Calculated properties

RuSi (space group F-43m, No. 216) by HSE06+D3 → volume 17.3 Å³ per atom
ordered K0.25Li0.75CuF3 (space group C2/m, No. 12) by r2SCAN → electron effective mass 9.10 electron masses
NiGa on top of Ge(001) by r2SCAN with HSE06 band edges (remark: this method failed a lab check: a barrier's change between two nitrides or other such compounds on Si or Ge) → electron barrier 0.604 eV, hole barrier 0.0485 eV
CeNa3Se6U2 (space group C2/m, No. 12) by r2SCAN+rVV10 → magnetic moment 0.58 μB per atom
Ba7Gd6NiTe12 (space group R-3, No. 148) by r2SCAN → largest atomic moment 7.07 μB, magnetisation 0.00 T
FNZn2 (space group Pna21, No. 33), n-type conduction by r2SCAN + SOC → Seebeck coefficient at 300 K (doping 1e+18 per cm³) -367 μV/K, Seebeck coefficient at 300 K (doping 1e+19 per cm³) -180 μV/K, Seebeck coefficient at 300 K (doping 1e+20 per cm³) -53 μV/K
F5MnSc (space group C2/c, No. 15) by r2SCAN+U (remark: elastically unstable) → elastic constant (C46) 7.6 GPa
YCuOS (space group P21) by r2SCAN → electron density of states mass 1.1 m_e, effective density of conduction states at 300 K 2.7e+19 per cm³, distance to the next conduction band 0.00 eV, hole mass 2.2 m_e, hole density of states mass 3.8 m_e, effective density of valence states at 300 K 1.8e+20 per cm³
Pb7S6Se2Sn (space group P-1, No. 2), Ge incorporated on the Pb sublattice (next to 5 S and 1 Se), 1 in 14 by HISS+SOC (remark: doubtful: the cells may differ in a second way, such as a distortion that only some of them made, so their differences needn't come from the stated change) → computed widest gap near the Fermi level 1.197 eV, computed gap between filled and empty levels 1.197 eV
YGaAl3N5 (space group Imm2), +1.5% biaxial strain in the (100) plane by r2SCAN → lowest optical phonon at the zone centre (negative if imaginary) 85.75 cm⁻¹, mean electronic relative permittivity 5.208, long-wavelength refractive index (mean over directions) 2.282
AuY3Zn2 (space group P4/mmm, No. 123) by HISS → density of states within about 0.2 eV of the Fermi level 0.546 states/eV per atom
Pm-3m ZrIr3(100) on C2/m Al2O3(100) by r2SCAN+rVV10 → shortest distance across 2.27 Å, interface dipole 1.56 eV
AgCuAl2O4 (space group P-6m2) by DD-RSH-CAM with spin-orbit coupling → computed excess of the least direct gap over the band gap by DD-RSH-CAM 1.38 eV
N5Nb3V2 (space group P-6m2, No. 187) by HSE06 → density of states within about 0.4 eV of the Fermi level 0.068 states/eV per atom
AlHfMo (space group Pnma, No. 62) by r2SCAN → wavelength (dip in reflectance) 420 nm, reflectance (dip in reflectance) 46 %
CrGaMgO4 (space group P4122, No. 91) by r2SCAN+U → bulk modulus 199 GPa
GaAlBAs3 (space group Imm2) by PBEsol+D3(BJ)-ATM (remark: without LO-TO splitting) → highest zone-center phonon 590 cm⁻¹
HNaO7Se2Zn2 (space group Pnma, No. 62) by HSE06 → computed least direct gap 5.69 eV, computed band gap with spin-orbit coupling 5.69 eV
ordered ScTa0.5Nb0.5N2 (space group R3m, No. 160), 1 + 1 superlattice by HSE06 → volume 10.8 Å³ per atom
PScY (space group I4/mmm, No. 139) by r2SCAN → mean spins with what they induce (Sc) 1.17 μB
Ni2Sn5 (space group C2/c, No. 15) by r2SCAN → computed band gap with spin-orbit coupling 0.00 eV
KGa3 (space group F222), Sn substituting for Ga (4-fold site), 1 in 18 by r2SCAN+rVV10 (remark: doubtful: it includes the strain energy of another functional's geometry) → substitution energy 0.69 eV
beta-B2O3 by HSEsol → volume 7.3 Å³ per atom; vs experimental value: B2O3 (P3121): volume = 9.05 Å³/atom (diffraction)
ordered Ge0.25Si0.75O2 (space group P3221, No. 154), O 1s core level, reference: IrO2, in space group 136 by r2SCAN → binding energy from the valence band top 529.28 eV, binding energy shift -0.72 eV, initial state part of the shift -3.87 eV, screening part of the shift 3.16 eV
C6H18FeHgN4S5Sb2 (space group P-1, No. 2) by r2SCAN+rVV10 → mean Bader basin volume (N) 11.8 Å³, mean Bader basin volume (H) 5.4 Å³, mean Bader basin volume (Hg) 24.3 Å³, mean Bader basin volume (Fe) 11.8 Å³, mean Bader basin volume (Sb) 25.9 Å³, mean Bader basin volume (C) 7.6 Å³
Ba3In2O5Se (space group P4/mmm), electrons by HSE06 + SOC → highest power factor over relaxation time (300 K) 2.0 ×10¹⁰ W/(m K² s), highest power factor over relaxation time (600 K) 5.5 ×10¹⁰ W/(m K² s), highest power factor over relaxation time (900 K) 9.9 ×10¹⁰ W/(m K² s)
F7HfPu (space group P21, No. 4) by r2SCAN+U → other spins edge below the valence band top 4.11 eV, other spins edge above the conduction band bottom 1.56 eV
glassy Si36.36N18.18O45.45, Ag in an interstitial position, mean over sites by HSE06 (remark: this method failed its lab check in oxides; a learned potential made the glass; HSE06 spreads holes too much in silica) → effective correlation energy U (charge 0) 0.38 eV
CMnMo (space group P21/c, No. 14), double counting: fixed, bands: pbesol, kelvin: 600 by PBEsol+DMFT at 600 K with a fixed double counting → magnetic ions' share of the states at the poorer edge of the gap by DMFT, taken as 0 if there is no gap or a wide band sets it 0.00 %
ordered Cs0.5K1.5NaAs (space group P3m1, No. 156) by r2SCAN+rVV10 shifted to the HSE06 gap → refractive index at long wavelengths 2.57, electronic permittivity 6.61, refractive index at 589 nm 3.41, birefringence at long wavelengths 0.043, birefringence at 589 nm 0.173, onset of direct absorption at 1 per μm 1.02 eV
Nb3La on amorphous ZrO2 by r2SCAN (remark: a learned potential made the glass) → work function of the parted electrode 2.798 eV, unrelaxed work of separation 2.935 J/m²
La3Ir2In4 (space group P-6) by r2SCAN → electrons per atom (filled shells, La 5d) 2.2, band centre from the Fermi level (filled shells, La 5d) -2.29 eV, electrons per atom (filled shells, La 4f) 0.2, band centre from the Fermi level (filled shells, La 4f) -1.63 eV, electrons per atom (filled shells, Ir 5d) 8.1, band centre from the Fermi level (filled shells, Ir 5d) -2.25 eV